KBF4 (I41/a) was studied in an estimate of Eu²⁺'s light (r²SCAN+U ΔSCF and a learned potential's force constants, scaled to measurement), where its estimated Eu²⁺ 5d–4f emission energy equals 3.41 eV.
Within an estimate of Eu²⁺'s light (r²SCAN+U ΔSCF and a learned potential's force constants, scaled to measurement), Sr6Mg7H26 (C2/m, No. 12) is found to have an estimated Eu²⁺ 5d–4f emission energy of 1.62 eV.
Within an estimate of Eu²⁺'s light (r²SCAN+U ΔSCF and a learned potential's force constants, scaled to measurement), SrHCl (P4/nmm, No. 129) is found to have an estimated Eu²⁺ 5d–4f emission energy of 2.44 eV.
SrAl2Se4 (Cccm, No. 66) was studied in an estimate of Eu²⁺'s light (r²SCAN+U ΔSCF and a learned potential's force constants, scaled to measurement), where its estimated Eu²⁺ 5d–4f emission energy equals 2.75 eV.
Within an estimate of Eu²⁺'s light (r²SCAN+U ΔSCF and a learned potential's force constants, scaled to measurement), palmierite-type Sr3(PO4)2 is found to have an estimated Eu²⁺ 5d–4f emission energy of 2.91 eV.
Within an estimate of Eu²⁺'s light (r²SCAN+U ΔSCF and a learned potential's force constants, scaled to measurement), olivine-type Ca2SiS4 is found to have an estimated Eu²⁺ 5d–4f emission energy of 1.93 eV.
rock-salt KBr (Fm-3m) was studied in an estimate of Eu²⁺'s light (r²SCAN+U ΔSCF and a learned potential's force constants, scaled to measurement), where its estimated Eu²⁺ 5d–4f emission energy equals 2.92 eV.